First-principles data

According to EDIP (force field), 8H-silicon carbide (-1.6% biaxial strain parallel to (11-20)) has a volume per atom of 10 A^3/atom. Experimentally, unstrained SiC (8-layer polytype, P63mc) has a volume of 10.34 Å³/atom (diffraction). According to r²SCAN, Ca7H12I2 in P-6, No. 174 has a volume per atom of 15 A^3/atom.